{"compound": "Fr3MoF7", "space_group": "P4/mbm, no. 127", "method": "r2SCAN+U", "μ_Mo [μ_B]": 1.09}
{"compound": "V0.75Fe0.25", "space_group": "Im-3m, no. 229", "system": "random solid solution", "method": "DFT (r2SCAN)", "⟨dNN(V–V)⟩ [Å]": 2.56, "mean nearest-neighbour V–Fe distance [Å]": 2.53, "⟨dNN(Fe–Fe)⟩ [Å]": 2.54}
{"compound": "Zr3PoCl7", "space_group": "P1, no. 1", "method": "r2SCAN+rVV10", "average Bader charge of Zr [e]": 1.84, "average Bader charge of Po [e]": -0.65, "average Bader charge of Cl [e]": -0.70}
{"compound": "ZrSnO4", "space_group": "Cmmm, no. 65", "system": "temperature: 300", "method": "Boltzmann equation in r2SCAN", "r2SCAN direction-averaged lattice thermal conductivity κL at 300 K [W/m-K]": 29.5, "300 K lattice thermal conductivity (LTC) in the lowest-κ direction from r2SCAN Boltzmann transport calculations [W/m-K]": 23.69, "κL,max/κL,min at 300 K (r2SCAN, BTE)": 1.66, "average frequency-normalised phonon linewidth at 300 K (Boltzmann transport, r2SCAN) [%]": 1.30, "fraction of the phonon thermal conductivity carried by interband tunneling at 300 K (r2SCAN BTE) [%]": 1.00}
{"compound": "C22H28I2N4O2PtS2", "space_group": "P-1, no. 2", "method": "r2SCAN+rVV10", "NN Pt–S separation [Å]": 2.32, "NN Pt–I separation [Å]": 2.63}
{"compound": "orthorhombic ZnSiN2(100) grown on orthorhombic ZnGeN2(100)", "method": "r2SCAN+rVV10 with HSE06 band edges", "valence band offset Ev(film) − Ev(substrate) [eV]": -0.439, "conduction band offset Ec(film) − Ec(substrate) [eV]": 1.18}
{"compound": "Y6BiSb2As3", "space_group": "C2/m, no. 12", "method": "r2SCAN+rVV10", "avg. Bader vol. (Y) [Å3]": 16.3, "avg. Bader vol. (Bi) [Å3]": 41.5, "avg. Bader vol. (Sb) [Å3]": 40.7, "avg. Bader vol. (As) [Å3]": 35.0}
{"compound": "wurtzite boron monoarsenide", "space_group": "P63mc, no. 186", "system": "+0.5% (10-10) biaxial strain", "method": "DFT (r2SCAN)", "lowest optical phonon frequency at Γ (imaginary shown as negative) [1/cm]": 139.1, "mean κ_lat (T = 300 K) [W/m-K]": 1034, "κ_lat ⊥ c at 300 K [W/m-K]": 1121, "phonon thermal conductivity along the c-axis at 300 K [W/m-K]": 860.1, "average lattice thermal conductivity of the isotopically pure crystal at 300 K [W/m-K]": 1190, "measured": "unstrained BAs (cubic, F-43m): thermal conductivity 1300 W/(m K); unstrained BAs (zincblende, F-43m): thermal conductivity 1260 W/(m K) (single crystal, 298 K, isotopically pure 10B, highest of many spots, time-domain thermoreflectance), thermal conductivity 1300 W/(m K) (single crystal, 298 K)"}
{"compound": "amorphous Al74Sr15Zr11 oxide", "method": "r2SCAN+rVV10", "remark": "a learned potential made the glass", "Cahill minimum lattice thermal conductivity at 300 K [W/m-K]": 1.2, "Cahill–Pohl κ_min in the high-temperature limit [W/m-K]": 1.4, "longitudinal sound velocity [km/s]": 6.55, "shear sound velocity [km/s]": 3.52}
{"compound": "Sc contact on InAlAs2(001)", "method": "DFT (r2SCAN)", "specific interfacial energy [J/m^2]": -2.24}
{"compound": "La2Ni3 contact on GaN(10-10)", "method": "DFT (r2SCAN)", "specific interfacial energy [J/m^2]": -0.01}
{"compound": "Co7Ni2Cu", "space_group": "P3m1, no. 156", "method": "SevenNet-l3i5 (machine-learned potential)", "formation enthalpy [eV atom⁻¹]": -0.01}
{"compound": "SnGe3Se2STe", "space_group": "Pm", "method": "HSEsol", "remark": "doubtful: it includes the strain energy of another functional's geometry", "mixing energy relative to SnGe3Se3Te and SnGe3S3Te in the Pm structure [meV/atom]": 4.200}
{"compound": "VMo3Ga2C2", "space_group": "P3m1, no. 156", "system": "neutral Mo-site vacancy (site 2 of 3), cell size N_atoms = 32", "method": "DFT (r2SCAN)", "mean outward displacement of first-shell atoms from the defect site [Å]": -0.089, "largest displacement magnitude among host-lattice atoms [Å]": 0.091}
{"compound": "Ba4Zn2O", "space_group": "P4/nmm", "method": "DFT (r2SCAN)", "net magnetic moment μ [μB per atom]": 0.00}
{"compound": "CaLu2O4", "space_group": "Cmcm, no. 63", "method": "DD-r2SCANH with spin-orbit coupling", "calculated band gap Eg [eV]": 5.89}
{"compound": "Pd6MnNiS8", "space_group": "P2/m", "system": "+1% uniaxial strain along [100]", "method": "hybrid DFT (HSE06)", "calculated band gap Eg [eV]": 0.00}
{"compound": "AcOF", "space_group": "F-43m", "method": "the relaxation of a second structure type (r2SCAN+rVV10)", "change in DFT band gap on transformation to the PbFCl-type structure [eV]": -1.51, "relative volume change on going to the PbFCl-type phase [%]": -10.3}
{"compound": "bismuth silicon oxide (Bi12SiO20)", "space_group": "I23, no. 197", "method": "r2SCAN+rVV10, corrected for spin-orbit coupling", "formation enthalpy [eV atom⁻¹]": -1.38}
{"compound": "CaMg2S3", "space_group": "C2/m", "method": "PET-OMat-S (machine-learned potential)", "G_VRH [GPa]": 42.76, "E_VRH [GPa]": 105.5, "isotropic Poisson ratio (VRH)": 0.233, "longitudinal sound velocity vl (polycrystalline) [km/s]": 6.869, "aggregate shear-wave velocity VS [km/s]": 4.052, "Debye temperature from elastic wave velocities [K]": 495.4}
{"compound": "Na(O2)F2", "space_group": "P-1, no. 2", "method": "r2SCAN+rVV10", "hole density-of-states effective mass [mₑ]": 11, "valence-band effective DOS at 300 K [cm^-3]": 9e+20, "energy separation to the next valence band of the same spin [eV]": 0.03}
{"compound": "Ni6GeP2", "space_group": "P-62c, no. 190", "method": "DFT (r2SCAN)", "shear modulus G [GPa]": 49, "Young's modulus E [GPa]": 135}
{"compound": "mercury(II) sulfate (HgSO4)", "space_group": "Pmn21, no. 31", "method": "PET-OMat (a learned potential that was trained on PBE), at its own relaxed structure and not DFT's", "V/N [A^3/atom]": 13.7, "measured": "volume 12.59 Å³/atom (diffraction)"}
{"compound": "RbTl3Np2Se6", "space_group": "C2/m, no. 12", "method": "r2SCAN+rVV10", "energy separation to the next valence band of the same spin [eV]": 0.10}
{"compound": "melt-quenched amorphous BCH (atomic ratio B:C:H = 57:22:21, 1.436 g/cm3)", "method": "r2SCAN with HSE06's shift", "remark": "a learned potential made the glass; this method failed a lab check: refractive index", "index of refraction at 633 nm": 2.432}
{"compound": "ordered Zr0.5Ti0.5Fe", "space_group": "P4/mmm, no. 123", "method": "DFT (r2SCAN)", "electronic density of states at the Fermi level N(EF) [per eV per atom]": 0.81}
{"compound": "CsErCdTe3", "space_group": "Cmcm", "system": "F on Te's site, site 8f at 0 0.38 0.54", "method": "r2SCAN+rVV10 with HSE06 band edges", "remark": "further charges may be stable", "ZPL energy for hole capture by the -1 charge state [eV]": 1.24, "reorganisation energy λ for hole capture by a centre of charge -1 [eV]": 0.72, "mean phonon energy of the q → q + 1 hole-capture transition with q = -1 [meV]": 15, "lower bound to the Huang-Rhys S factor for hole capture at a centre in charge state -1": 47.4, "classical energy barrier for hole capture by multiphonon emission at charge -1 [eV]": 0.09, "PL peak position for radiative hole capture by the -1 charge state [eV]": 0.51}
{"compound": "Ba2Pd6AuP", "space_group": "C2/m", "method": "DFT (r2SCAN)", "density of states at the Fermi energy including spin-orbit interaction [per eV per atom]": 0.29}
{"compound": "Ba3Mn2Ge4O14", "space_group": "C2", "method": "r2SCAN+U", "VBM offset between the two spin channels [eV]": 0.85, "CBM offset between the two spin channels [eV]": 1.15}
{"compound": "Na3Sc3ZrSe8", "space_group": "R-3m", "method": "DFT (r2SCAN)", "V/N [A^3/atom]": 24.4}
{"compound": "Ga3Al5PAs7", "space_group": "R3m", "method": "DFT (r2SCAN)", "V/N [A^3/atom]": 22.5}
{"compound": "Ti3OCl7", "space_group": "Cm, no. 8", "method": "hybrid DFT (HSE06)", "calculated minimum direct band gap [eV]": 2.56}